Calculated properties

Within PBEsol, harmonic, ScPd<sub>2</sub>Ge<sub>2</sub> (space group I4/mmm) (element: Ge) is found to have a DFT-PBEsol per-axis ⟨u²⟩^(1/2) of Ge at T = 298 K of 0.104 angstrom.
Ca<sub>3</sub>In<sub>2</sub>N<sub>4</sub> (space group C2/c) was studied in r2SCAN meta-GGA, where its volume equals 15.7 Å^3/atom.
Cs<sub>3</sub>W<sub>2</sub>Br<sub>9</sub> (space group R3m) was studied in r2SCAN meta-GGA, where its mass per unit volume equals 5.15 g/cc, its energy relative to competing phases equals 23 meV/atom and its crystal binding energy relative to isolated atoms equals 3.39 eV/atom.
Within r2SCAN meta-GGA, the CaScRh<sub>2</sub>(331) surface (space group Fm-3m) is found to have a specific surface energy of 1.43 J/m2.
Within GGA-PBE, the point defect O<sub>i</sub><sup>0</sup> in Fe (iron) (space group I4/mmm) (32-atom simulation cell) (remark: doubtful: the result may have an error that comes from the set-up or the analysis) is found to have a density of electronic states g(E) within roughly 0.4 eV on either side of the Fermi level of 1.279 states/eV per atom.
Within r2SCAN+U, CsNiF<sub>4</sub> (space group P4/n) is found to have a mass per unit volume of 4.75 g/cc and an energy relative to competing phases of 47 meV/atom.
CaIn2AsP (space group P-3m1) was studied in HSE06 hybrid DFT, where its calculated E<sub>g</sub>^dir equals 0.95 eV.
Within r2SCAN, of the electrons alone, Ti(SCN)<sub>2</sub>Cl<sub>2</sub> (space group P-1) is found to have a double refraction of 1.080 and a real part of the refractive index of 2.306.
Within r2SCAN meta-GGA, TiSe (titanium monoselenide) (space group P-6m2) is found to have a volume of 17.1 Å^3/atom. Experimentally, TiSe (P63/mmc) has a volume of 17.06 Å³/atom (diffraction).
SrCo2AlO6 (space group C2/m) was studied in r2SCAN meta-GGA, where its net spin moment equals 0.10 μB/atom.
Within GGA-PBEsol, Li (lithium metal) (space group Im-3m) (initial symmetry I-43d) is found to have a volume of 20.3 Å^3/atom. Measurements on Li (Im-3m) find a volume of 21.61 Å³/atom (293 K, diffraction).
Within HSE06 hybrid DFT, CaMnZnP<sub>2</sub> (space group P2<sub>1</sub>/m) is found to have a calculated E<sub>g</sub> of 1.22 eV.
10-nm-thick Ca-doped Ga<sub>17</sub>In<sub>19</sub>N<sub>36</sub> was studied in VASP (PBE+U), where its trap energy E<sub>T</sub> − E<sub>V</sub> equals 0.4944 eV, its electron capture barrier equals 0.246 eV, its log10 of the Shockley–Read–Hall lifetime equals -6.73 s and its log10 of the internal quantum efficiency (IQE) at 10 A/cm² equals 1.76 %.
ZnAl2O4 spinel (space group Fd-3m) (+0.8% uniaxial strain along [001]) was studied in GGA-PBEsol, where its lowest zone-centre optic mode frequency (negative when imaginary) equals 186.4 cm^-1, its average κ<sub>L</sub> at 300 K equals 27.67 W m-1 K-1, its phonon thermal conductivity perpendicular to the c-axis at 300 K equals 27.80 W m-1 K-1, its lattice thermal conductivity κ<sub>L</sub> along c at 300 K equals 27.39 W m-1 K-1 and its Tr(κ<sub>L</sub>)/3 at 300 K with zero isotopic mass variance equals 28.40 W m-1 K-1. Experiment gives unstrained ZnAl2O4 (Fd-3m) a thermal conductivity of 27.3 W/(m K) (ceramic, 97.0% dense, xenon flash).
Within r2SCAN+U, CsYFe<sub>2</sub>O<sub>8</sub> (space group P-3m1) is found to have a site magnetic moment (max.) of 1.35 μ_B, a saturation magnetization of 0.00 T and an energy of the lowest non-ferromagnetic order relative to the ferromagnetic state of -6 meV per magnetic atom.
Within WC, rock-salt strontium selenide (space group Fm-3m) ((001)-plane biaxial strain: +3%) is found to have a volume of 31.3 Å^3/atom. In the lab, unstrained SrSe (Fm-3m) shows a volume of 30.23 Å³/atom (diffraction).